Simulation summary

When SrAuAs (space group P-6m2) is calculated with DFT (r2SCAN), the unit-cell edge length a is 4.452 Å, the unit-cell edge length c is 4.370 Å, the D_calc is 7.958 g/cm3 and the mean nearest-neighbour distance is 2.838 Å.
When SnGe7C2 (space group I-4m2) is calculated with DFT (r2SCAN), the unit-cell edge length a is 3.725 Å, the unit-cell edge length c is 27.57 Å, the D_calc is 5.652 g/cm3, the mean nearest-neighbour distance is 2.255 Å, the shortest Sn–neighbor distance in the first coordination shell is 2.598 Å and the distance from tin to the furthest atom in its first coordination sphere is 2.598 Å.
We ran DFT (r2SCAN) on In3Sc2N5 (space group C2/m) (+2% strain applied along the [001] axis) and found that its unit-cell edge length a is 10.73 Å, its cell length b is 3.257 Å, its unit-cell edge length c is 8.139 Å, its D_calc is 6.776 g/cm3, its mean nearest-neighbour distance is 2.286 Å and its shortest Sc–neighbor distance in the first coordination shell is 2.261 Å.
We ran r2SCAN+D3(BJ) on C4H9N7 (space group P2_1/m) (at a pressure of 2 GPa) and found that its unit-cell edge length a is 6.765 Å, its cell length b is 6.246 Å, its unit-cell edge length c is 7.568 Å, its D_calc is 1.619 g/cm3, its mean nearest-neighbour distance is 1.131 Å and its shortest H–neighbor distance in the first coordination shell is 1.016 Å. As measured, C4H9N7 (P21/m) has a = 7.004, b = 7.018, c = 7.719 Å (single crystal, 273.15 K, single-crystal X-ray diffraction, on the paper's own axes).
We ran DFT (PBEsol) on Mn substituting for Co in BaGd2CoO5 (space group Immm) (1 in 4) and found that its unit-cell edge length a is 3.705 Å, its cell length b is 5.778 Å, its unit-cell edge length c is 11.50 Å, its avg. dopant–NN distance (2 neighbors) is 1.825 Å and its atomic volume change ΔΩ/Ω0 is 0.656 %.
When Mg4ZnSe5 (space group R3m) (-1.5% uniaxial strain along [1-100]) is calculated with hybrid DFT (HSE06), the unit-cell edge length a is 4.131 Å, the unit-cell edge length c is 51.36 Å, the D_calc is 3.619 g/cm3, the mean nearest-neighbour distance is 2.534 Å, the shortest Mg–neighbor distance in the first coordination shell is 2.551 Å and the distance from magnesium to the furthest atom in its first coordination sphere is 2.581 Å.
We ran DFT (r2SCAN) on As substituting for Si (As_Si) in V2WSi2 (space group P4/mbm) (substitution level 1/12) and found that its unit-cell edge length a is 6.451 Å, its unit-cell edge length c is 3.232 Å, its avg. dopant–NN distance (9 neighbors) is 2.524 Å and its atomic volume change ΔΩ/Ω0 is 0.652 %.
When Sm2Ti2O5S2 (space group I4/mmm) is calculated with HSE06+D3, the unit-cell edge length a is 3.775 Å and the unit-cell edge length c is 22.775 Å. Experiment gives it a = 3.819, c = 22.964 Å (diffraction).
When MoRuSi (space group P-6m2) is calculated with DFT (r2SCAN), the unit-cell edge length a is 4.152 Å, the unit-cell edge length c is 2.794 Å, the D_calc is 8.962 g/cm3, the mean nearest-neighbour distance is 2.523 Å and the average distance from Mo to its 14 nearest neighbors is 2.777 Å.
We ran DFT (PBEsol) on TlCrF6 (space group R-3) (biaxially strained by +0.75% in the (0001) plane) and found that its unit-cell edge length a is 5.153 Å, its unit-cell edge length c is 14.14 Å, its D_calc is 5.676 g/cm3, its mean nearest-neighbour distance is 1.933 Å, its shortest F–neighbor distance in the first coordination shell is 1.895 Å and its distance from fluorine to the furthest atom in its first coordination sphere is 1.895 Å.
When thallium vanadium sulfide (space group I-43m) is calculated with optB86b-vdW, the unit-cell edge length a is 7.523 Å. Experiment gives it a = 7.497 Å (cubic).
We ran hybrid DFT (HSE06) on CaSn2Te3 (space group P-3m1) (biaxially strained by +1% in the (0001) plane) and found that its unit-cell edge length a is 4.558 Å, its unit-cell edge length c is 11.00 Å, its D_calc is 5.541 g/cm3, its mean nearest-neighbour distance is 3.202 Å, its shortest Sn–neighbor distance in the first coordination shell is 3.193 Å and its distance from tin to the furthest atom in its first coordination sphere is 3.218 Å.